Simulation summary

ZrNiPt2 (No. 139) was studied in phonons alone in r²SCAN, at 300 K, where its electron λ_mfp (300 K, r2SCAN) equals 11.1 nm.

Within r²SCAN+U, RaLa2CoO5 (No. 71) is found to have a volume of 15.9 Å³/atom.

rock-salt LiCl (+0.8% biaxial strain parallel to (110)) was studied in PBEsol (remark: without LO-TO splitting), where its maximum zone-center phonon frequency (no LO-TO splitting) equals 206 cm⁻¹. As measured, LiCl (Fm-3m) has a highest zone-centre phonon of 201 cm⁻¹ (film, far-infrared transmission).

zinc-blende GaAs (uniaxial strain ε = +2.4% along [110]) was studied in PBEsol, where its elastic strain energy equals 4.250 meV per atom and its σ (uniaxial, tension positive) equals 2.465 GPa.

Ca4In3Si (No. 229) was studied in r²SCAN, where its formation energy per atom equals -0.47 eV/atom.

Within r²SCAN, ZrAlGe (No. 139) is found to have a volume of 17.9 Å³/atom.

La2LuYO6 (No. 14) was studied in PBE, where its theoretical band gap equals 4.26 eV.

Within WC, ordered MnS0.5Se0.5 (No. 156) (remark: not the ground state) is found to have a net magnetization of 2.45 μ_B/atom.

Within PET-OMAD-S (machine-learned potential), Hf2NbCN2 (No. 156) is found to have a lowest optical-branch frequency at the BZ center (negative for an imaginary mode) of 103.9 cm⁻¹.

LaAgOTe (No. 129) was studied in r²SCAN+rVV10, where its net magnetization equals 0.00 μ_B/atom.

Within r²SCAN+rVV10, Hg7O6Cl2 (No. 2) is found to have a density of 9.45 g cm⁻³, a decomposition energy ΔEd (compound minus competing phases) of 34 meV per atom and a cohesion energy of 2.17 eV/atom.

GeSbAs (No. 62) (gap: own, wavelength: 589, thickness: 500) was studied in r²SCAN with independent particles and r²SCAN's gap, at long wavelengths, where its long-wavelength refractive index (IPA) equals 4.42 and its long-wavelength birefringence in the independent-particle approximation equals 0.496.